With DFT (r2SCAN), we obtain for PtSO4 (No. 229) a cell volume per atom of 20.5 Å^3/atom.

With DFT (r2SCAN), we obtain for RhPt2Cu (No. 123) a spectral width of the hyperbolic regime of 0.00 eV and an average interband contribution to Im(ε) in the 800–2500 nm range of 74.

Calculations on Nb14MoPt (No. 123) with DFT (r2SCAN) yield a formation energy from the elements of -0.14 eV/atom.

Calculations on LaGa2Sb (No. 123) with MACE-MPA-0 (machine-learned potential) yield a formation energy from the elements of -0.61 eV/atom.

Measurements on BiCrO3 (perovskite, C2/c) find a density of 8.715 g/cm³ (from unit-cell volume). Calculations on BiCrO3 (Pnma) with r2SCAN+U yield a density of 8.80 g/cm^3.

Calculations on La2PdAg3Sn4 (No. 115) with DFT (r2SCAN) yield a plasma energy of 4.25 eV, an rms band velocity at the Fermi level of 6.20 ×10⁵ m/s, an electrical resistivity times electron MFP of 17.9 ×10⁻¹⁶ Ω m², an ωp,min of 3.30 eV, a maximum plasma frequency of 4.66 eV and a figure of merit ρλ along the optimal transport axis of 15.0 ×10⁻¹⁶ Ω m².

With DFT (r2SCAN), we obtain for AuIn5S8 (F-43m) a mean phonon frequency ⟨ω⟩ for Au atoms of 40 cm⁻¹, a mean phonon frequency ⟨ω⟩ for In atoms of 116 cm⁻¹ and a mean phonon frequency ⟨ω⟩ for S atoms of 243 cm⁻¹.

Experiment gives Ta4AlC3 (P63/mmc) a shear modulus of 132 GPa (β, 413 MAX phase), a Young's modulus of 324 GPa and a Poisson's ratio of 0.23 (β). Calculations on Ta4AlC3 (No. 194) with optB88-vdW yield an orientation-averaged shear modulus G of 149 GPa, a Young's modulus (isotropic average) of 370 GPa, an isotropic Poisson's ratio of 0.239, a single-crystal elastic constant C11 of 438 GPa, a single-crystal elastic constant C12 of 148 GPa and a single-crystal elastic constant C13 of 147 GPa.

With hybrid DFT (HSE06), we obtain for SrAg6Ge2 (P4/mmm) a calculated band-gap energy of 0.00 eV.

Calculations on K2NaPO4 (No. 82) with WC (remark: doubtful: it includes the strain energy of another functional's geometry) yield a formation energy from the elements of -2.20 eV/atom.

Calculations on TaNb2SiGe (No. 65) ((2,2) superlattice) with DFT (r2SCAN) yield a cell volume per atom of 16.2 Å^3/atom.

Calculations on EuRh2 (Fd-3m) (-2.4% biaxial strain in the (001) plane) with BEEF-vdW yield a D(E) averaged from about 0.2 eV below to about 0.2 eV above EF of 2.628 states/eV per atom, a near-EF spin polarization of 75.09 %, a largest local magnetic moment (spin contribution) of 6.506 μB, a ΔE vs. the undeformed cell of 11.74 meV/atom and a mean in-plane stress (negative in compression) of -4.129 GPa.